DFT results

When Ag3US4 (P2/c, #13) is calculated with r²SCAN, the electron mass (along b) is 8.6 m_e, the electron mass (at 3° from [10−1]) is 9.8 m_e and the electron mass (along [101]) is 12 m_e.

When CsNbHg6P13 (P-3, #147) is calculated with HSE06, the calculated band gap is 0.61 eV.

When SrHfTe3 (C2/m, #12) is calculated with r2SCAN+rVV10, the energy above hull is 97 meV/atom, the cohesive energy is 4.54 eV/atom, the density is 5.92 g/cm³ and the formation energy with spin-orbit coupling is -1.300 eV/atom.

We ran r²SCAN on BaMgAu2Ga (I-4m2, #119) and found that its permittivity at 633 nm (ε1) is -13 and its permittivity at 633 nm (ε2) is 13.

When Ca5Fe6O14 (Cm, #8) is calculated with r²SCAN, the bulk modulus is 86 GPa.

We ran r2SCAN shifted to the HSE06 gap on Pb4IF7 (Cmcm, #63) and found that its refractive index at long wavelengths is 2.01, its electronic permittivity is 4.04, its refractive index at 589 nm is 2.07, its birefringence at long wavelengths is 0.046, its birefringence at 589 nm is 0.060 and its Abbe number is 21.

When the (001) facet of InGaAlSb3 (Imm2, #44) (Sb-terminated, with Ga, Sb and Al beneath) is calculated with r2SCAN+rVV10, the work function is 5.25 eV.

We ran PBEsol on CaMnF6 (R-3, #148) (under biaxial strain of +1% in the (0001) plane) and found that its lowest optical phonon at the zone centre (negative if imaginary) is 71.23 cm⁻¹.

We ran r²SCAN on chalcopyrite zinc germanium arsenide and found that its lattice thermal conductivity along a at 300 K by the Boltzmann equation in r2SCAN is 19.28 W/(m K), its lattice thermal conductivity along b at 300 K by the Boltzmann equation in r2SCAN is 19.28 W/(m K), its lattice thermal conductivity along c at 300 K by the Boltzmann equation in r2SCAN is 20.06 W/(m K), its free path beyond which half of the heat is carried at 300 K by the Boltzmann equation in r2SCAN is 210.2 nm, its mean lattice thermal conductivity with one isotope of each element at 300 K by the Boltzmann equation in r2SCAN is 20.15 W/(m K) and its share of the heat-carrying phonons' scattering that is by four-phonon collisions at 300 K by the Boltzmann equation in r2SCAN is 8.5 %. Measurements on it find a thermal conductivity of 11 W/(m K) (300 K) and a thermal conductivity of 0.11 W/(cm K), or 11 W/(m K) (300 K).

When MgHgSn2As2P2 (C2, #5) is calculated with MACE-MPA-0 (machine-learned potential), the volume is 27.1 Å³ per atom.

We ran r²SCAN on Tm3AuO6 (P-1, #2) (remark: 4f levels left out) and found that its energy above hull is 0.0 meV/atom, its density is 10.31 g/cm³ and its formation energy with spin-orbit coupling is -3.094 eV/atom.

We ran r²SCAN on TaNbSi (Fmmm, #69) and found that its volume is 16.2 Å³ per atom.

We ran HSE06 on BaScAgSe3 (Cmcm) and found that its calculated band gap is 1.74 eV.

When a Tl-on-Ga substitution in InGaAs2 (R-3m, #166) (site fraction 1/7) is calculated with HSE06 (remark: doubtful: it includes the strain energy of another functional's geometry), the substitution energy is 0.65 eV.

We ran r²SCAN on Nb3WCr8 (P3m1, #156) and found that its mean Bader basin volume (Nb) is 14.5 Å³, its mean Bader basin volume (W) is 18.6 Å³ and its mean Bader basin volume (Cr) is 12.7 Å³.

We ran r²SCAN on oxygen interstitial at the TiSi(111)/Si(001) interface (1.12×10¹⁴ atoms/cm²) (remark: another sort of site lies lower; an idealized interface; this method failed its lab check) and found that its electron barrier is 0.39 eV and its hole barrier is 0.39 eV.

When Sr2Ag4GeSb3 (P-4m2, #115) is calculated with r2SCAN+rVV10, the reflectance (450 nm) is 39 %, the reflectance (550 nm) is 36 %, the reflectance (633 nm) is 45 % and the reflectance (650 nm) is 47 %.

We ran r2SCAN+rVV10 on rhombohedral AlF3(11-20) on top of fcc Au(110) (remark: an idealized interface; this method failed its lab check) and found that its inverse interface capacitance with relaxed ions is -13.8 m²/F and its added equivalent oxide thickness with relaxed ions is -4.8 Å.

When Cs2WBr6 (Fm-3m) is calculated with r2SCAN+U+rVV10, the field gradient Vzz (Cs) is 1.02 ×10²¹ V/m², the field gradient's asymmetry (Cs) is 0.00, the quadrupole coupling size (Cs) is 0.085 MHz, the highest NQR line (Cs) is 0.018 MHz, the field gradient Vzz (W) is 29.8 ×10²¹ V/m² and the field gradient's asymmetry (W) is 0.00.

We ran r²SCAN on CaRh5Sb2 (Immm, #71) and found that its states at the Fermi level per eV per atom of its element (Ca 3d) is 0.23, its states at the Fermi level per eV per atom of its element (Rh 4d) is 0.97, its states at the Fermi level per eV per atom of its element (Sb 5s) is 0.062 and its states at the Fermi level per eV per atom of its element (Sb 5p) is 0.26.

We ran r2SCAN with HSE06 band edges on a Sn-on-Bi substitution in BiNbO4 (bismuth niobate) (P-1, #2) (Wyckoff site 2i, x = 0.22, y = 0.17, z = 0.13) and found that its zero phonon line (hole capture at charge -1) is 2.08 eV, its relaxation energy (hole capture at charge -1) is 0.90 eV, its mean phonon energy (hole capture at charge -1) is 55 meV, its lower bound on the Huang Rhys factor (hole capture at charge -1) is 16.3 and its emission peak if radiative (hole capture at charge -1) is 1.18 eV.

When TiRh4Zn2Al (P4/mmm, #123) is calculated with PET-OMat-S (machine-learned potential) (remark: without LO-TO splitting), the highest zone-center phonon frequency is 304 cm⁻¹.

We ran r2SCAN+rVV10 on UGeSe4 (P2/m, #10) and found that its energy above hull is 214 meV/atom, its cohesive energy is 4.17 eV/atom, its density is 6.26 g/cm³ and its formation energy with spin-orbit coupling is -0.730 eV/atom.

We ran r2SCAN with HSE06 band edges on a N-on-O substitution in Sc2(SeO3)3 (scandium selenite) (P63/m, #176) (Wyck. 6h, x/a = 0.13, y/b = 0.51, z/c = 0.25) and found that its zero phonon line (electron capture at charge 0) is 3.25 eV, its relaxation energy (electron capture at charge 0) is 0.98 eV, its mean phonon energy (electron capture at charge 0) is 64 meV, its lower bound on the Huang Rhys factor (electron capture at charge 0) is 15.2, its classical barrier to nonradiative capture (electron capture at charge 0) is 1.33 eV and its emission peak if radiative (electron capture at charge 0) is 2.28 eV.